Calculated properties

## hafnium molybdenum telluride Hf2MoTe2 (I4/mmm)
r2SCAN+rVV10 results
shear elastic modulus: 35 GPa
Young's modulus: 89 GPa

## cesium cobalt fluoride Cs2Co3F8 (C2/m)
r2SCAN+U shifted to the HSE06 gap results
threshold energy for direct absorption of 1 per micrometer: 5.32 eV
calculated excess of the optical onset over the energy gap: 0.62 eV
threshold energy for direct absorption of 10 per micrometer: 8.29 eV
α_dir(589 nm): 0.00 per μm
ideal solar cell efficiency η (thickness L = 0.5 μm, direct absorption): 0.0 %

## C14H11Br2N (P21)
r2SCAN+rVV10 shifted to the HSE06 gap results
static index of refraction (electronic only): 1.90
high-frequency dielectric constant ε_∞: 3.62
index of refraction n for 589 nm light: 1.98
birefringence Δn at long wavelengths: 0.456
double refraction for 589 nm light: 0.541
Abbe value: 14

## SrHBr3 (Pna21)
r2SCAN+rVV10 results
E above hull: 28 meV/atom
E_coh: 3.28 eV per atom
mass per unit volume: 3.95 g/cc

## amorphous B58Si36C6 at 2.074 g/cm³
r2SCAN+rVV10 results
remark: a learned potential made the glass; this method failed its lab check; its conductivities tend to be low
k_AF (T = 600 K): 0.858 W/m-K

## Ga5P3As2 (Imm2)
hybrid DFT (HSE06) results
calculated bandgap: 2.07 eV
expt.: GaAs0.4P0.6 (alloy, F-43m): band gap = 2.1 eV (300 K)

## intermetallic La3In2Al4 (C2/m)
DFT (r2SCAN) results
mean net atomic charge of La from Bader analysis: 1.42 e
mean net atomic charge of In from Bader analysis: -1.74 e
mean net atomic charge of Al from Bader analysis: -0.19 e

## intermetallic CaMgCd4 (C2/m)
DFT (r2SCAN) results
electronic density of states at the Fermi level N(E_F): 0.40 per eV per atom

## silver indium diphosphate (P21/c)
DFT (r2SCAN) results
density-of-states mass of conduction electrons: 0.46 m₀
300 K effective density of conduction-band states N_C: 7.9e+18 cm⁻³
energy distance from the lowest conduction band to the next: 1.63 eV
effective mass of a hole (m*_h): 11 m₀
density of states effective mass of holes: 9.5 m₀
valence-band effective DOS at 300 K: 7.3e+20 cm⁻³

## amorphous Si62Sr32Al6 oxide
r2SCAN+rVV10 results
remark: a learned potential made the glass; this method failed its lab check; its conductivities tend to be low
Allen–Feldman thermal conductivity κ_AF at 300 K: 0.657 W/m-K
thermal diffusivity κ/(ρc) at 300 K: 0.355 mm²/s

## monoclinic double perovskite strontium yttrium niobate(010) slab
DFT (r2SCAN) results
surface energy: 1.20 J/m2

## monoclinic copper germanium sulfide, antisite Ge on the Cu sublattice (Ge(Cu)), 4a (0.0, 0.25, 0.5)
r2SCAN with HSE06 band edges results
remark: further charges may be stable
transition level ε(1+/2+) measured from the VBM: 0.11 eV
transition level ε(1+/2+) measured down from the CBM: 1.09 eV
transition level ε(0/1+) measured from the VBM: 1.18 eV
transition level ε(0/1+) measured down from the CBM: 0.02 eV

## Pd6PtCu (Fm-3m)
DFT (r2SCAN) results
calculated bandgap: 0.00 eV

## intermetallic TiRhZnAl (F-43m)
DFT (r2SCAN) results
B/G: 3.22
longitudinal sound velocity: 5.77 km s⁻¹
shear wave velocity: 2.70 km s⁻¹
mean acoustic wave velocity: 3.04 km s⁻¹
θ_D: 374 K
minimum lattice thermal conductivity: 1.1 W/m-K

## NiPd (R-3m)
DFT (r2SCAN) results
mean net atomic charge of Ni from Bader analysis: 0.25 e
mean net atomic charge of Pd from Bader analysis: -0.25 e

## RuOF2 (Immm)
r2SCAN+rVV10 results
shear elastic modulus: 52.9 GPa
Young's modulus: 132 GPa
Poisson's ratio: 0.24
mass per unit volume: 5.40 g/cc
modulus of hydrostatic compression: 49.0 GPa
universal elastic anisotropy index: 12